Computed values

Task: estimate the GGA-PBEsol result for rock-salt CaSe (space group Fm-3m) (at 4 GPa).
Answer: cell volume per atom 23.7 Å3/atom

Q: What does r2SCAN+D3 give for AgTe3I (space group Pmna)?
A: The cell volume per atom is 34.3 Å3/atom.
Measurements on AgTe3I (Pmna) find a volume of 33.55 Å³/atom (diffraction).